First-principles data

| Formula | Space group | Case | Functional | Volume [Å³/atom] | lab value |
|---|---|---|---|---|---|
| CoAuF5 | C2/c | - | r²SCAN+U | 14.1 | - |
| rhombohedral AlBN<sub>2</sub> | R3m, No. 160 | at 6 GPa | r²SCAN | 8.0 | - |
| tetragonal NbAuAl | I4mm, No. 107 | - | r²SCAN | 16.6 | - |
| trigonal Na<sub>3</sub>TlF<sub>6</sub> | P31c, No. 159 | - | r²SCAN+rVV10 | 14.1 | - |
| orthorhombic B<sub>2</sub>PAs | Pmc2<sub>1</sub>, No. 26 | -1.2% biaxial strain in the (001) plane | GFN1-xTB (tight binding) | 12.3 | - |
| rhombohedral Y<sub>2</sub>BiTe | R-3m, No. 166 | - | GGA-PBEsol | 29.3 | - |
| cubic Ru<sub>2</sub>VGe | Fm-3m, No. 225 | - | AM05 | 13.1 | - |
| YGaSiGe | P4/mmm | - | HSE | 19.0 | - |
| rhombohedral NdIrH<sub>6</sub> | R-3m, No. 166 | - | r²SCAN | 9.0 | - |
| BaVO3 | Cm | - | r²SCAN+U | 13.3 | - |
| BaCu2S2 | I41/amd | - | r²SCAN | 25.0 | BaCu2S2 (Pnma): volume 19.67 Å³/atom (diffraction) |
| triclinic CsBi<sub>2</sub>CuCl<sub>8</sub> | P-1, No. 2 | - | r²SCAN+rVV10 | 30.6 | - |
| monoclinic KSr<sub>2</sub>MnBr<sub>8</sub> | P2/m, No. 10 | - | r²SCAN+U+rVV10 | 34.4 | - |
| monoclinic Y<sub>6</sub>InAs<sub>2</sub>Te<sub>3</sub> | C2/m, No. 12 | - | r²SCAN+rVV10 | 27.6 | - |
| orthorhombic Zr<sub>2</sub>Mg<sub>3</sub>Ge | Pmm2, No. 25 | - | HSE12s | 20.4 | - |
| orthorhombic BaNiSb<sub>2</sub> | Cmcm, No. 63 | - | r²SCAN+rVV10 | 25.9 | - |
| cubic Sc<sub>2</sub>O<sub>3</sub> | Ia-3, No. 206 | - | PBEsol, at 300 K with vibrations, on the crystal relaxed again in that | 11.8 | volume 11.89 Å³/atom (296 K, diffraction) |
| Sr2Pt4ZnSn3 | P-4m2 | - | r²SCAN | 22.5 | - |
| orthorhombic VSbO<sub>4</sub> | Pbcn, No. 60 | - | r²SCAN | 13.5 | - |
| monoclinic Mn<sub>2</sub>VTe<sub>5</sub> | C2/m, No. 12 | - | r²SCAN+rVV10 | 26.4 | - |
| orthorhombic Ca<sub>2</sub>Fe<sub>4</sub>B<sub>4</sub>ON | Cmmm, No. 65 | - | PET-OMat-S (machine-learned potential) | 11.9 | - |
| rhombohedral YZr<sub>6</sub>Sn<sub>4</sub> | R-3m, No. 166 | - | r²SCAN | 23.5 | - |
| orthorhombic Ni<sub>3</sub>SiP | Pmc2<sub>1</sub>, No. 26 | - | r²SCAN | 12.5 | - |
| tetragonal Ni<sub>5</sub>GeAl | P4/mmm, No. 123 | - | r²SCAN | 12.0 | - |
| orthorhombic Mg<sub>5</sub>In<sub>6</sub>Sn | Immm, No. 71 | - | r²SCAN | 23.4 | - |
| tetragonal Zn<sub>5</sub>Al<sub>2</sub> | I4/mmm, No. 139 | at 2.5 GPa | r²SCAN+SOC | 15.0 | - |
| Fe3O2F4 | Cmmm | - | r²SCAN+U | 11.2 | - |
| trigonal Li<sub>2</sub>SrPbBi<sub>2</sub> | P-3m1, No. 164 | - | r²SCAN+D3(BJ) | 27.5 | - |
| CrP2 | P-6m2 | - | GGA-PBEsol | 13.9 | - |
| TaNbWMo | F-43m | - | r²SCAN | 16.8 | - |
| tetragonal Dy<sub>2</sub>Mn<sub>3</sub>Si<sub>5</sub> | P4/mnc, No. 128 | - | r²SCAN | 15.4 | - |
| hexagonal Sc<sub>3</sub>Pd<sub>3</sub>Ge<sub>2</sub>Si | P-62m, No. 189 | - | r²SCAN | 16.8 | - |